r2SCAN+rVV10 gives RbTlB2Cl8 (P-3) a hull distance of 24 meV atom⁻¹, a cohesive energy (E_coh) of 3.59 eV per atom, a ρ_calc of 3.09 g cm⁻³ and a formation energy with SOC of -1.380 eV per atom.

r2SCAN+U gives sodium lithium uranium chloride (NaLi2UCl6) (R3) a magnetic moment of 0.30 μ_B/atom.

r2SCAN+rVV10 predicts that tantalum platinum telluride (TaPtTe3) (P3) has a magnetic moment of 0.00 μ_B/atom.

r2SCAN+rVV10 with HSE06 band edges predicts that Fm-3m Cu(100) on F-43m AlAs(100) (remark: this method failed a lab check: a barrier's change between two metals on one substrate) has a φ_Bn of 1.28 eV and a φ_Bp of 0.698 eV.

HSE06+SOC predicts that n-type carriers in SrLa3MgAlO8 (Amm2) has a largest ratio of power factor to scattering time at 300 K of 3.1 ×10¹⁰ W/(m K² s), a largest ratio of power factor to scattering time at 600 K of 8.7 ×10¹⁰ W/(m K² s) and a largest ratio of power factor to scattering time at 900 K of 15 ×10¹⁰ W/(m K² s).

MACE-MPA-0 (machine-learned potential) predicts that CuBC4N4 (P-43m) (uniaxially strained by -3% along [001]) has a softest optical mode frequency at q = 0 (negative if unstable) of 101.4 cm⁻¹.

r2SCAN+rVV10 gives manganese chromium telluride (Mn3Cr2Te8) (P-3m1) a bulk modulus B of 40 GPa.

In experiments on NaZnF3 (Pnma), the formation enthalpy is -1341 kJ/mol, or -2.779 eV/atom (powder, 298 K, quantitative DTA of the reaction NaF + ZnF2). hybrid DFT (HSE06) gives NaZnF3 (R3c) a formation energy from the elements of -2.65 eV per atom.

r2SCAN+rVV10 predicts that Tl6Br5F (C2/m) has a hull distance of 52 meV atom⁻¹, a cohesive energy (E_coh) of 2.93 eV per atom, a ρ_calc of 7.09 g cm⁻³ and a formation energy with SOC of -0.974 eV per atom.

DFT (r2SCAN) predicts that Ca2NiRhGe2 (P-4m2) has a magnetic moment at the Ni site of 0.49 μB and a magnetic moment at the Rh site of 0.26 μB.

r2SCAN+rVV10 with HSE06 band edges gives Ag vacancy in Ba2AgSb (Fm-3m) (in the growth that favours it most) a formation energy ΔE_f with the Fermi level at the center of the bandgap of -0.17 eV.

In the lab, YIr2 (Fd-3m) shows a volume of 17.75 Å³/atom (diffraction). MACE-MPA-0 (a learned potential that was trained on PBE), at its own relaxed structure and not DFT's gives C15 YIr2 an atomic volume of 18.2 Å^3/atom.